Calculated properties

Formula & Symmetry & expt. & Theory & Bulk modulus B0 [GPa] \\
\hline
Ti2GaAl3 & Cmmm, orthorhombic & - & r2SCAN meta-GGA & 117 \\
La2PdGe3 & Imm2, orthorhombic & - & r2SCAN meta-GGA & 84 \\
Ca2Al3Si5 & Pm, monoclinic & - & r2SCAN meta-GGA & 65 \\
Ta4TiN5 & P-6m2, hexagonal & - & DFT (PBEsol) & 342 \\
chalcopyrite ZnSiP2 & - & bulk modulus 97.5 GPa (powder) & BLYP & 72 \\
CaYIn2Te4 & P2/m, monoclinic & - & r2SCAN+rVV10 & 38 \\
BaIrO5 & P-1, triclinic & - & r2SCAN meta-GGA & 63 \\
BaCa6V4O17 & R-3m, rhombohedral & - & r2SCAN meta-GGA & 90 \\
Nb(S2)(P2S6) & Cmce, orthorhombic & - & r2SCAN+rVV10 & 15 \\
MnCrV4O12 & P1, triclinic & - & r2SCAN+U & 69 \\
skutterudite LaRu4Sb12 & - & bulk modulus 98 GPa & HSE06+D3 & 126 \\
SrZr4N6 & Cmcm, orthorhombic & - & r2SCAN meta-GGA & 186 \\
Sc2NiAu & P4/mmm, tetragonal & - & r2SCAN meta-GGA & 116 \\
SrLa2MgN & P4/mmm, tetragonal & - & r2SCAN+rVV10 & 50 \\
Co8Pd & I4/mmm, tetragonal & - & r2SCAN meta-GGA & 199 \\
Zr2WSi2 & P4/mbm & - & r2SCAN meta-GGA & 181 \\
Fe2NiRh5 & I4/mmm & - & r2SCAN meta-GGA & 228 \\
HfW2Si2C5 & R3m, rhombohedral & - & PET-OMAD-S (machine-learned potential) & 208 \\
LaIr2Zn5 & Immm, orthorhombic & - & r2SCAN meta-GGA & 76 \\
CaMgSe2 & P4/mmm, tetragonal & - & r2SCAN meta-GGA & 58 \\
V5GeSi2 & I4/mcm, tetragonal & - & r2SCAN meta-GGA & 197 \\
Co4Ga3Ge & P4/mmm, tetragonal & - & PET-OMat-S (machine-learned potential) & 161 \\
ScHfInAl & P4mm & - & r2SCAN meta-GGA & 92 \\
Nb2Te2S & P21/m, monoclinic & - & r2SCAN meta-GGA & 65 \\
Ni8Rh15ZrO32 & P1, triclinic & - & r2SCAN+U & 179 \\
Zr2FeIr3 & R-3m, rhombohedral & - & r2SCAN meta-GGA & 228 \\
ZrNi4Zn & F-43m & - & r2SCAN meta-GGA & 188 \\
Sc3SnN & Pm-3m & - & r2SCAN meta-GGA & 116 \\
BiAuP2S6 & R3, rhombohedral & - & r2SCAN meta-GGA & 20 \\
Ag2Ga2Te3Se & C2 & - & r2SCAN+rVV10 & 51 \\
beta-PbTeO3 & - & - & r2SCAN meta-GGA & 36 \\
SrPdGe & P21/c, monoclinic & - & r2SCAN meta-GGA & 52 \\